Within r2SCAN, a (110)-oriented NaAg8Al4 surface (space group I4/mmm) is found to have a γ_surf of 1.01 J/m².
ScMgZn (space group P6_3/mmc) was studied in r2SCAN, where its colour parameter L* equals 75, its a* equals 2, its b* (CIELAB color) equals -2 and its C* (CIELAB color) equals 3.
Ac6BiO12 (space group R-3) was studied in r2SCAN, where its 6s-projected local density of states at the Fermi level per eV per bismuth atom equals 0.001, its 6p-projected local density of states at the Fermi level per eV per bismuth atom equals 0.002, its 6d-projected local density of states at the Fermi level per eV per actinium atom equals 0.039, its 5f-projected local density of states at the Fermi level per eV per actinium atom equals 0.11 and its 2p-projected local density of states at the Fermi level per eV per oxygen atom equals 0.77.
Within r2SCAN+SOC, n-type carriers in orthorhombic barium silicide (remark: The undoped crystal's own electrons and holes change the coefficient by 10 μV/K or more up to 10¹⁸ per cm³ at 900 K, and the second set's often at heavier doping and lower temperature too. Those values hang on the gap, and on giving electrons and holes the same relaxation time. r2SCAN usually makes a gap too narrow. HSE06 gives these bands a gap of 1.28 eV) is found to have a Seebeck coefficient at 600 K and a carrier concentration of 1e+18 cm⁻³ of -678 μV/K, a Seebeck coefficient at 600 K and a carrier concentration of 1e+19 cm⁻³ of -481 μV/K, a Seebeck coefficient at 600 K and a carrier concentration of 1e+20 cm⁻³ of -292 μV/K and a Seebeck coefficient at 600 K and a carrier concentration of 1e+21 cm⁻³ of -131 μV/K.
HfMoZr4N6 (space group Pm) (-1.2% uniaxial strain along [001]) was studied in HLE17, where its density of states within about 0.4 eV of the Fermi energy equals 0.369 states/eV per atom.
CaMnSi (space group P4/nmm) was studied in r2SCAN, where its ΔE_hull equals 0.0 meV atom⁻¹, its E_coh per atom equals 3.85 eV atom⁻¹ and its calculated density equals 3.29 g cm⁻³.
Within r2SCAN+D3(BJ), a (110)-oriented Sr3Al2Ge4 surface (space group C2/m) (7.9 Å film) (remark: doubtful: the gap is so narrow that the bands may be crossed or inverted) is found to have a calculated smallest valence-to-conduction band gap at the same k-point of 0.214 eV.
Within r2SCAN, Ti4C3N (space group Pm-3m) is found to have an intrinsic resistivity at 300 K of 15.2 μΩ-cm.
Within r2SCAN, Sc3Mg4Au4 (space group Immm) is found to have a hyperbolic bandwidth of 0.00 eV and an average interband contribution to Im(ε) in the 800–2500 nm range of 45.
Electrons in BaZn(CO3)2 (space group R-3) was studied in r2SCAN+SOC, where its maximum PF/τ at room temperature equals 4.1 ×10¹⁰ W/(m K² s), its maximum PF/τ at 600 K equals 12 ×10¹⁰ W/(m K² s) and its maximum PF/τ at 900 K equals 21 ×10¹⁰ W/(m K² s).
Cu3TeS3Cl (space group R3m) was studied in r2SCAN, where its Cu 3d electron count per atom (filled states) equals 9.8, its occupied Cu 3d band centre relative to the VBM equals -1.84 eV, its Te 5s electron count per atom (filled states) equals 1.8, its occupied Te 5s band centre relative to the VBM equals -12.49 eV, its Te 5p electron count per atom (filled states) equals 3.2 and its S 3p electron count per atom (filled states) equals 4.7.
Within r2SCAN, a (100)-oriented Y5Cu3 surface (space group P4/mmm) (Y3Cu termination above Y2Cu2) is found to have an electron work function of 3.35 eV.
Within PBEsol, Hg3ZnSeSTe2 (space group Amm2) is found to have a calculated E_g of 0.00 eV.
PdRu (space group P-3m1) was studied in MS-PBEl, where its density of states within about 0.2 eV of the Fermi energy equals 1.283 states/eV per atom.
Within r2SCAN, CoNiCuSi (space group F-43m) is found to have an ε_1 at 633 nm of -7.2 and an ε″(633 nm) of 15.
Within r2SCAN+rVV10, the H-phase Ti2AlN (0001)/tetragonal SnO (001) interface is found to have a shortest distance across the interface of 2.72 Å and an interfacial dipole energy of 0.883 eV.
Within r2SCAN, Ba5RhPd (space group C2/c) is found to have an average Bader volume of Ba of 47.2 Å³, an average Bader volume of Rh of 44.1 Å³ and an average Bader volume of Pd of 50.9 Å³.
Within r2SCAN, Ni9Cu2Zn (space group P4/mmm) is found to have a worst-axis ρ_0λ of 7.94 ×10⁻¹⁶ Ω m² and a charge-current spin polarization P_j of 39 %.
N-type carriers in BaMg(CO3)2 (barium magnesium carbonate) (space group R-3c) was studied in HSE06+SOC, where its maximum PF/τ at room temperature equals 6.6 ×10¹⁰ W/(m K² s), its maximum PF/τ at 600 K equals 19 ×10¹⁰ W/(m K² s) and its maximum PF/τ at 900 K equals 33 ×10¹⁰ W/(m K² s).
In experiments on AlN (F-43m), the smallest direct gap is 5.93 eV (film, spectroscopic ellipsometry). Within DSH, AlN (aluminium nitride) (space group R3m) (+0.8% uniaxial strain along [0001]) is found to have a calculated smallest valence-to-conduction band gap at the same k-point of 6.464 eV.
Gd2Cu2AlGa5 (space group Amm2) was studied in HSE06 (remark: doubtful), where its DOS spin polarization near E_F equals -5.26 %.
ScTiCu4ZnAl (space group P4/mmm) was studied in r2SCAN, where its magnitude of e²qQ/h at the Al site equals 1.02 MHz and its maximum aluminum nuclear quadrupole resonance (NQR) frequency equals 0.305 MHz.
Sc5Rh3 (space group P6_3/mcm) was studied in r2SCAN, where its plasma energy equals 2.30 eV, its rms band velocity at the Fermi level equals 1.95 ×10⁵ m/s, its λ × ρ_0 equals 20.6 ×10⁻¹⁶ Ω m², its smallest principal plasma frequency equals 2.12 eV, its maximum plasma frequency equals 2.61 eV and its ρ × λ (best axis) equals 15.1 ×10⁻¹⁶ Ω m².
ZnInPSe (space group R3m) (start: r²SCAN) was studied in G0W0@r2SCAN, where its smallest direct quasiparticle gap from G0W0 on top of r2SCAN equals 1.88 eV and its energy difference between the lowest direct and fundamental quasiparticle gaps (G₀W₀, r²SCAN starting point) equals 0.00 eV.
Within BEEF-vdW, NaHoO2 (space group R-3m) is found to have a net magnetization of 1.00 μB per atom.
Ti2FeIr2PdZn2 (space group P-4m2) was studied in WC, where its density of states within about 0.2 eV of the Fermi energy equals 0.195 states/eV per atom.
A15 molybdenum was studied in r2SCAN, where its ε″ (interband, 0.5 eV) equals 122, its ε″ (interband, 0.75 eV) equals 93, its ε″ (interband, 1 eV) equals 71, its ε″ (interband, 1.25 eV) equals 61, its ε″ (interband, 1.5 eV) equals 56 and its ε″ (interband, 2 eV) equals 40.
Pt7Cu (space group Fm-3m) (at 10 GPa) was studied in HSE12, where its density of states within about 0.2 eV of the Fermi energy equals 0.581 states/eV per atom.
Within r2SCAN, EuIr2P2 (space group P3_221) (at 600 K) is found to have a phonon thermal conductivity in the a direction inside one 100 nm grain of 1.6 W/m·K, a grain-interior phonon thermal conductivity parallel to b at 100 nm grain size of 1.6 W/m·K and a phonon thermal conductivity in the c direction inside one 100 nm grain of 2.9 W/m·K.
RuRh2Pt9 (space group P4/mmm) was studied in r2SCAN, where its shortest Rh–Pt distance equals 2.75 Å, its Pt–Pt nearest-neighbor distance equals 2.76 Å and its shortest Ru–Pt distance equals 2.76 Å.
Within r2SCAN, LaIr2B2 (space group Fddd) is found to have a main component V_zz of the EFG tensor at La of 11.0 ×10²¹ V/m², a lanthanum electric field gradient (EFG) asymmetry parameter of 0.53, a magnitude of e²qQ/h at the La site of 54.8 MHz, a maximum lanthanum nuclear quadrupole resonance (NQR) frequency of 11.4 MHz, a main component V_zz of the EFG tensor at B of 1.14 ×10²¹ V/m² and a boron electric field gradient (EFG) asymmetry parameter of 0.95.
Within r2SCAN+rVV10 and r2SCAN, Sr4BiNTe (space group I4mm) (remark: signs depend on the cell's orientation) is found to have a piezoelectric strain coefficient d15 of 9.7 pC/N, a piezoelectric strain coefficient d31 of -10.7 pC/N and a piezoelectric strain coefficient d33 of 22.9 pC/N.